Q: What does r2SCAN+rVV10 give for RbNaO [P6_3/mmc, #194]?
A: The calculated band gap is 2.4 eV.

Q: What does PET-OMat-S (machine-learned potential) give for HfZrTi2N4 [Cmmm, #65]?
A: The lowest optical phonon at the zone centre (negative if imaginary) is 45.96 cm⁻¹.

Task: estimate the HSE06 result for boron orthophosphate [Cc, #9].
Answer: energy of formation -2.4 eV/atom

In experiments on unstrained MoP (P-6m2), the highest zone-centre phonon is 409 cm⁻¹ (single crystal, Raman at room temperature).
Q: What does PBEsol give for hexagonal molybdenum monophosphide (-1.5% strain applied along the [11-20] axis) (remark: without LO-TO splitting)?
A: The top optical phonon is 416 cm-1.

As measured, CaSe (Fm-3m) at ambient pressure has a highest zone-centre phonon of 168 cm⁻¹ (single crystal, infrared reflection).
Task: estimate the r²SCAN result for rock-salt CaSe [Fm-3m] (at 6 GPa) (remark: without LO-TO splitting).
Answer: top optical phonon 218 cm-1

Q: What does MACE-MPA-0+D3(BJ) (machine-learned potential) give for AlB2N3 [I-4m2, #119] ((001) in-plane biaxial strain of -0.8%)?
A: The energy relative to the unstrained cell is 1.473 meV/atom and the mean in-plane stress, positive in tension is -4.126 GPa.

Task: estimate the HSEsol result for gallium sesquitelluride [Cc, #9].
Answer: net moment 0.0 μB/atom

When Fe2Co (phase not stated) is measured, the saturation magnetisation is 2.43 T (298 K, saturation induction, approximate composition).
Task: estimate the r²SCAN result for Fe2Co [P4/nmm].
Answer: largest atomic moment 2.95 μB, magnetisation 2.45 T, size of the spin polarisation at Fermi level 39 % and lead of parallel spins over the best other order 146 meV per magnetic atom

Experiment gives CdCl2 (R-3m) a volume of 24.94 Å³/atom (diffraction).
Q: What does r2SCAN+D3(BJ) give for cadmium dichloride [R-3m, #166]?
A: The volume is 25 Å³/atom.

Q: What does r2SCAN+U give for RbNiF4 [P4/mmm, #123]?
A: The density is 4.17 g/cm³ and the energy above competing phases is 68 meV/atom.

Q: What does HSE06 give for lithium tetrahydridoberyllate [Fd-3m, #227]?
A: The calculated least direct gap is 5.53 eV.

Task: estimate the PET-MAD, by heating in classical dynamics result for rubidium lead trichloride [P4/mbm, #127] (temperature: 800).
Answer: temperature of its mean structure's first change of symmetry in dynamics under a universal potential 75 K

As measured, Hg3Te2Br2 (cubic, I213) has a density of 7.59 g/cm³ (calculated from X-ray cell).
Q: What does optB86b-vdW give for Hg3Te2Br2 [C2]?
A: The density is 7.32 g/cm³ and the energy above competing phases is 26 meV/atom.

Q: What does DD-RSH-CAM with spin-orbit coupling give for Ag2SiP2 [I-42d, #122]?
A: The calculated band gap is 0.6 eV.

Task: estimate the the RPA on formation and cohesion (on PBEsol's orbitals) result for perovskite barium metastannate.
Answer: cohesive energy by the RPA 4.87 eV per atom

Task: estimate the PET-OMat-S (machine-learned potential) result for Cd4TeSSe2 [P3m1, #156] ((2+2) SL).
Answer: energy of formation -0.6 eV/atom

Q: What does a calculation of effective masses (r2SCAN on HSE06's structure, without spin-orbit coupling) give for hexagonal delafossite YCuO2?
A: The distance from the holes' edge to the other spin's is 0.00 eV.

In experiments on Si (P63/mmc), the band gap is 1.2 eV (4-layer polytype, optical transmission).
Task: estimate the WC result for hexagonal diamond elemental silicon.
Answer: calculated widest gap near the Fermi level 0.459 eV and calculated gap between filled and empty levels 0.459 eV

In experiments on CuS (P63/mmc), the volume is 16.97 Å³/atom (diffraction).
Task: estimate the PBEsol result for CuS [R-3m].
Answer: volume 17 Å³/atom

Measurements on HfSe2 (P-3m1) find a density of 7.46 g/cm³.
Task: estimate the PBEsol result for hafnium(IV) selenide [P2_1/c, #14].
Answer: density 8.360 g/cm³, mean distance to the nearest neighbour 2.642 Å, lattice constant a 6.234 Å, lattice constant b 6.641 Å, lattice constant c 6.520 Å and β of the conventional cell 97.99 °

In the lab, Bi2GeTe4 (R-3m) shows a density of 7.54 g/cm³ (hexagonal, experimental density).
Task: estimate the r²SCAN result for Bi2GeTe4 [R-3m, #166].
Answer: density 7.05 g/cm³ and cohesive energy 2.69 eV/atom

Q: What does r²SCAN give for NaIr2Si2 [I4/mmm, #139]?
A: The net moment is 0.0 μB/atom.

Q: What does r²SCAN give for La(CN2)F [P63/mmc]?
A: The energy of formation is -1.8 eV/atom.

Task: estimate the r²SCAN result for Ni2BeSi2 [P-3m1, #164].
Answer: phonon-limited resistivity at 300 K along the best direction in r2SCAN 6.12 μΩ cm, ratio of the highest to the lowest resistivity by direction in r2SCAN 1.22, phonon-limited resistivity at 77 K by Ziman's formula in r2SCAN 0.51 μΩ cm, rise of the phonon-limited resistivity with temperature at 300 K 0.431 % per K, Drude lifetime of the electrons at 300 K in r2SCAN 24.7 fs and plasma energy in r2SCAN 5.33 eV

Task: estimate the r2SCAN+rVV10 result for BaSi3 [P6_3/mmc, #194].
Answer: spin polarisation of the current, negative for the minority spin 0.0 %, root-mean-square Fermi velocity 9.08 10⁵ m/s, lowest plasma frequency of any direction 2.80 eV, resistivity times mean free path 14.6 10⁻¹⁶ Ω m², resistivity times mean free path, along the best axis 6.5 10⁻¹⁶ Ω m² and resistivity times mean free path, along the worst axis 38.5 10⁻¹⁶ Ω m²

Experimentally, AuAl2 (Fm-3m) has a formation enthalpy of -30.2 kcal/mol (298 K).
Q: What does PBEsol give for purple plague (gold dialuminide)?
A: The energy of formation is -0.5 eV/atom.

Task: estimate the optB88-vdW result for LiCrNbO4 [P4_322, #95] (remark: doubtful: it includes the strain energy of another functional's geometry).
Answer: energy of formation -2.4 eV/atom

In experiments on AgCl (Fm-3m), the volume is 21.33 Å³/atom (diffraction).
Q: What does optB88-vdW give for rock-salt AgCl [Fm-3m]?
A: The volume is 22 Å³/atom.

Q: What does SevenNet-0 (machine-learned potential) give for HfTi2N3 [P-3m1]?
A: The shear modulus (Hill average) is 116.7 GPa, the Young's modulus (Hill average) is 307.0 GPa, the elastic constant C11 is 427.7 GPa, the elastic constant C12 is 187.1 GPa, the elastic constant C13 is 225.2 GPa and the elastic constant C33 is 369.4 GPa.

Task: estimate the PBEsol result for Cd3HgS2Se2 [Pmm2].
Answer: shear modulus (Hill average) 16.06 GPa, Young's modulus (Hill average) 44.04 GPa, Poisson's ratio (Hill average) 0.371, longitudinal speed of sound in a polycrystal 3.630 km/s and transverse speed of sound in a polycrystal 1.643 km/s

Q: What does PBEsol give for Sc4SN3 [Pm-3m, #221]?
A: The calculated band gap is 0.0 eV.

Task: estimate the PET-OMAD-S (machine-learned potential) result for B2NP [P-4m2, #115].
Answer: elastic constant C44 229.1 GPa, Poisson's ratio (Hill average) 0.172, Vickers hardness (empirical estimate) 28.35 GPa, longitudinal speed of sound in a polycrystal 12.18 km/s, transverse speed of sound in a polycrystal 7.667 km/s and elastic Debye temperature 1224 K